How well do first-principles methods describe low cristobalite (SiO2)?

Entropy at 300 K: calculated: GGA-PBEsol 47.61 J/(K mol SiO2) | experiment: 10.2 cal/(mol K) (standard entropy, α cristobalite, 298 K)
Electronic dielectric constant: calculated: HSE 2.17; r²SCAN+D3(BJ) 2.263; r²SCAN 2.2; GGA-PBE 2.22; DFT-LDA 2.271; GGA-PBEsol 2.253; PBE+D3(BJ) 2.245; HSE06, on the structure from r²SCAN+rVV10 2.24; r²SCAN shifted to the HSE06 gap 2.16 | experiment: 2.2 (along c); 2.211 (in the basal plane); 2.21 (in the basal plane); 2.202 (along c)
Volume: calculated: PBEsol+D3(BJ) 13.51 Å³/atom; revTPSS 15.41 Å³/atom; GGA-PBE 15.29 Å³/atom; SevenNet-l3i5 (machine-learned potential) 15.41 Å³/atom; GGA-PBEsol 14.92 Å³/atom; MS2 14.35 Å³/atom; PBE0 15.15 Å³/atom; r²SCAN 14.33 Å³/atom; CHGNet 0.3.0 (machine-learned potential) 15.53 Å³/atom; TM 13.23 Å³/atom; PET-OMat-S+D3(BJ) (machine-learned potential) 13.89 Å³/atom; HSE 15.16 Å³/atom; SCAN 14.15 Å³/atom; DFT-LDA 13.84 Å³/atom | experiment: 14.35 Å³/atom (diffraction); 14.11 Å³/atom (10 K, diffraction); 14.40 Å³/atom (338 K, diffraction); 14.27 Å³/atom (diffraction)
Shear modulus: calculated: GGA-PBE 41.26 GPa; Vashishta (force field) 25.36 GPa; DFT-LDA 38.12 GPa; BEEF-vdW 42.01 GPa; GGA-PBEsol 39.7 GPa; r²SCAN 42.6 GPa; PET-MAD-S 1.6 (machine-learned potential) 40.82 GPa; PBE+D3(BJ) 40.86 GPa; PET-OMat-S+D3(BJ) (machine-learned potential) 31.33 GPa; AM05 43.28 GPa; PET-OMAD-S (machine-learned potential) 37.87 GPa; rev-vdW-DF2 40.52 GPa; HSE 44.09 GPa; r²SCAN+SOC 42.45 GPa | experiment: 39.1 GPa (low cristobalite)
Lattice constant c: calculated: DFT-LDA 6.871 Å; GGA-PBE 7.099 Å; HSE 7.086 Å; GGA-PBEsol 7.036 Å; r²SCAN 6.932 Å | experiment: 6.95 Å (low-cristobalite, X-ray diffraction); 6.92 Å (α cristobalite)
Young's modulus: calculated: r²SCAN 65 GPa; PET-MAD-S 1.6 (machine-learned potential) 69.03 GPa; r²SCAN+rVV10 71 GPa; HSE 68.32 GPa; PET-OMAD-S (machine-learned potential) 55.61 GPa; GGA-PBEsol 61.27 GPa; BEEF-vdW 72.93 GPa; DFT-LDA 53.93 GPa; rev-vdW-DF2 76.87 GPa; non-SCC DFTB (tight binding) 67.86 GPa; SevenNet-l3i5 (machine-learned potential) 65.74 GPa; rigid-ion Morse (force field) 66.47 GPa; MACE-MPA-0 (machine-learned potential) 68.19 GPa; GGA-PBE 64.22 GPa | experiment: 65 GPa (low cristobalite, 296 K); 65.2 GPa (Hill average of Brillouin-scattering elastic constants); 65.17 GPa (α-cristobalite, 298 K, isotropic aggregate average from single-crystal elastic constants)
C33: calculated: rigid-ion Morse (force field) 40.7 GPa; HSE 48.29 GPa; SevenNet-l3i5 (machine-learned potential) 46.38 GPa; BEEF-vdW 47.74 GPa; RPBE 52.43 GPa; r²SCAN+SOC 46.82 GPa; PET-MAD-S 1.6 (machine-learned potential) 55.38 GPa; DFT-LDA 41.71 GPa; GGA-PBEsol 45.21 GPa; r²SCAN 46.7 GPa; GGA-PBE 44.48 GPa; BKS (force field) 44.36 GPa; rev-vdW-DF2 42.1 GPa; PET-OMat-S+D3(BJ) (machine-learned potential) 43.39 GPa | experiment: 42.4 GPa (single crystal, Brillouin scattering)
C44: calculated: r²SCAN+SOC 75.36 GPa; PET-OMat-S+D3(BJ) (machine-learned potential) 67.39 GPa; r²SCAN 75.3 GPa; RPBE 66.47 GPa; non-SCC DFTB (tight binding) 70.9 GPa; BEEF-vdW 71.49 GPa; GGA-PBEsol 70.58 GPa; rigid-ion Morse (force field) 69.62 GPa; GGA-PBE 71.82 GPa; PET-MAD-S 1.6 (machine-learned potential) 71.47 GPa; BKS (force field) 71.51 GPa; HSE 78.07 GPa; SevenNet-l3i5 (machine-learned potential) 71.74 GPa; DFT-LDA 66.98 GPa | experiment: 67.2 GPa (single crystal, Brillouin scattering)